First-principles data

r²SCAN run on B2NP in P3m1, +3% isotropic strain within the (10-10) plane finished: volume per atom = 9.2 Å3/atom
LDA run on BaBiF6 (barium bismuth fluoride) in R-3m, at p = 8 GPa finished: volume per atom = 13.9 Å3/atom
GGA-PBEsol run on Ni6CoAl in P4/mmm finished: volume per atom = 10.6 Å3/atom
PBEsol+D3 run on carbon dioxide phase III finished: volume per atom = 12.5 Å3/atom [lab value: CO2 (Pa-3): volume 14.82 Å³/atom (150 K, diffraction)]